Within r2SCAN meta-GGA, ordered Hg$_{0.4}$Zn$_{0.6}$Se$_{0.8}$Te$_{0.2}$ in R3m, rhombohedral (at p = 4 GPa) (remark: without LO-TO splitting) is found to have a top zone-centre optical mode of 250 1/cm.
Within r2SCAN meta-GGA, the cobalt palladium rhodium sulfide CoPdRhS$_4$ in Imma, orthorhombic is found to have a mean ε2 over 800–2500 nm (interband only, no Drude term) of 15.
CaHI$_2$ in C2/m, monoclinic was studied in r²SCAN shifted to the HSE06 gap + spin-orbit coupling, where its n(589 nm) nearly ⊥ bc equals 1.88, its n$_b$(589 nm) equals 1.92 and its principal refractive index at 589 nm (axis inclined 7° to c) equals 1.93.
SmPdGa intermetallic in Pnma, orthorhombic was studied in r2SCAN meta-GGA (remark: metallic, and in good metals electrons carry most of the heat), where its B/G ratio equals 4.27, its longitudinal acoustic velocity equals 3.78 km s⁻¹, its transverse speed of sound equals 1.60 km s⁻¹, its average acoustic velocity equals 1.81 km s⁻¹, its Θ$_D$ equals 197 K and its theoretical minimum κ$_L$ equals 0.52 W/(m K).
Pd$_2$S$_4$Si in P4/nmm, tetragonal was studied in HSE06 with spin-orbit coupling, where its theoretical bandgap energy equals 1.5 eV.
Within r²SCAN + spin-orbit coupling, electrons in Ba4Hf3S10 in I4/mmm (remark: The undoped crystal's own electrons and holes change the coefficient by 10 μV/K or more up to 10¹⁸ per cm³ at 900 K, and the second set's often at heavier doping and lower temperature too. Those values hang on the gap, and on giving electrons and holes the same relaxation time. r2SCAN usually makes a gap too narrow. HSE06 gives these bands a gap of 1.43 eV) is found to have a thermopower at 600 K for a doping level of 1e+18 cm⁻³ of -502 μV/K, a thermopower at 600 K for a doping level of 1e+19 cm⁻³ of -305 μV/K and a thermopower at 600 K for a doping level of 1e+20 cm⁻³ of -119 μV/K.
MgCuO2 in #67 was studied in r2SCAN meta-GGA, where its volume per atom equals 9 Å^3/atom.
YNb3S6 in P63/mcm (at 600 K) was studied in r2SCAN meta-GGA, where its median phonon mean free path for heat conduction equals 28 nm, its median v$_g$ of heat-carrying phonons equals 3.3 km s⁻¹ and its τ$_{median}$ of heat-conducting phonons equals 8.4 ps.
InS$_4$Sb in P2/m, monoclinic (T/K = 600) was studied in r²SCAN+rVV10, where its median v$_g$ of heat-carrying phonons along the κ$_{max}$ direction equals 2.5 km s⁻¹ and its median phonon lifetime (heat-carrying modes, κ$_{max}$ direction) equals 6.5 ps.
In experiments on AgO3Sb (Fd-3m), the band gap is 2.3 eV (powder, spectroscopic ellipsometry). Within HSE06 hybrid DFT, cubic pyrochlore AgO$_3$Sb is found to have a theoretical bandgap energy of 2.1 eV.
Within rVV10, C13H10N4S5 in C2 (remark: without LO-TO splitting) is found to have a top zone-centre optical mode of 3295 1/cm.
C$_{22}$H$_8$I$_2$O$_2$ in P2$_1$/c, monoclinic was studied in r²SCAN+rVV10, where its I 5p PDOS per atom integrated over occupied states equals 4.9 and its iodine 5p band centre (filled states only, valence band top at zero) equals -1.85 eV.
Within r2SCAN meta-GGA, Sc2S in P63/mmc is found to have a real part of the dielectric function at 633 nm of 2.9 and an optical dielectric constant (imaginary part, 633 nm) of 11.
K2Li2ThTe4 in C2/m was studied in r²SCAN + spin-orbit coupling, where its SOC-induced valence-band spin splitting equals 0.00 meV, its spin-splitting coefficient α$_{VB}$ equals 0.00 eV Å, its conduction band spin-splitting energy equals 0.00 meV and its linear spin-splitting coefficient of the conduction band equals 0.00 eV Å.
Within HSE06 with r²SCAN's spin-orbit shift, BiOCl on BiTeI is found to have a theoretical band gap E$_g$ of BiOCl of 3.51 eV.
Within phonons alone in PBEsol, at 300 K, the silver telluride AgTe$_5$ in Cmcm, orthorhombic is found to have a 300 K mean free path of conduction electrons of 4.2 nm.
Within DFT (PBEsol), delafossite CuInO$_2$ in R$\bar{3}$m, rhombohedral (remark: doubtful) is found to have a static dielectric constant κ of 9.
Within r²SCAN+U, the strontium cobalt niobium oxide Sr$_3$CoNbO$_7$ in Cm, monoclinic is found to have an enthalpy of formation of -2.8 eV atom⁻¹.
Within r²SCAN+rVV10, amorphous Se-Ge-Te (27 at.% Ge and 23 at.% Te, balance Se) (remark: a learned potential made the glass) is found to have a phonon heat capacity C$_v$(500 K) in the harmonic approximation of 0.277 J g⁻¹ K⁻¹ and a phonon heat capacity C$_v$(600 K) in the harmonic approximation of 0.278 J g⁻¹ K⁻¹.
Within r2SCAN meta-GGA, SrCa2Ag2 in I4/mmm is found to have an unscreened free-carrier plasma energy ħω_p of 3.79 eV, a minimum unscreened plasma energy over polarizations of 3.61 eV, a lowest plasmon energy of 4.26 eV, an above-plasmon transparency window width of 0.00 eV, a LSPR quality factor −ε′/ε″ (λ = 633 nm) of 1.6 and a solar energy absorption of an opaque layer of 29 %.
Within HSE06+D3, the potassium zinc indium arsenide KZnInAs$_2$ in Pnma, orthorhombic is found to have an enthalpy of formation of -0.5 eV atom⁻¹.
In the lab, NaGaH4 (Cmcm) shows a volume of 13.32 Å³/atom (diffraction). Within r²SCANh, the sodium gallium hydride NaGaH$_4$ in I4$_1$/amd, tetragonal is found to have a volume per atom of 13 Å^3/atom.
CaAu$_2$Zn$_9$ intermetallic in I4$_1$/amd, tetragonal was studied in r2SCAN meta-GGA, where its σ$_{abs}$/V for a small spherical nanoparticle in water at λ = 400–700 nm equals 12 μm²/μm³ and its σ$_{abs}$/V for a small spherical nanoparticle in water at λ = 700–1350 nm equals 3.2 μm²/μm³.
Within r2SCAN meta-GGA, Sr$_2$Al$_7$Sn intermetallic in P$\bar{4}$m2, tetragonal is found to have a worst-axis ρ$_{0λ}$ of 90.1 ×10⁻¹⁶ Ω m².